DFT results

With LDA, we obtain for TaNO (space group C2/m, no. 12) (-4.5% uniaxial strain along [001]) a calculated energy gap of 2.18 eV. Experiment gives unstrained TaNO (C2/m) an optical gap of 2.15 eV (roughly, at an unstated temperature).

Calculations on CoPdP (space group P4/nmm, no. 129) with r2SCAN yield a C_abs/V of a small sphere in water (400–700 nm) of 14 μm²/μm³ and a C_abs/V of a small sphere in water (700–1350 nm) of 5.6 μm²/μm³.

Calculations on Sc5SiSe4 (space group I4/m, no. 87) with r2SCAN yield a B_0 of 84 GPa.

Calculations on Cu3Te2 (space group P21/m) with r2SCAN yield an average QTAIM atomic volume of Cu of 13.0 Å^3 and an average QTAIM atomic volume of Te of 30.1 Å^3.

With r2SCAN+rVV10, we obtain for CuMgAlTe3 (space group P21, no. 4) a formation energy per atom of -0.58 eV/atom.

With r2SCAN+rVV10, we obtain for BaYAgTe3 (space group Cmcm) (remark: without LO-TO splitting) a maximum zone-center phonon frequency (no LO-TO splitting) of 164 1/cm.

Calculations on Hf3Ir(101) (space group I-42m, no. 121) with r2SCAN yield a surface energy σ of 1.98 J m-2.

With EAM (force field), we obtain for Zr6WPt (space group I4/mmm, no. 139) (at 1.5 GPa) (remark: doubtful: it relaxed to a cell whose proportions differ from the given one's by over 8%) a wavenumber of the lowest-lying optical phonon at the Brillouin zone centre (negative if imaginary) of 38.80 1/cm.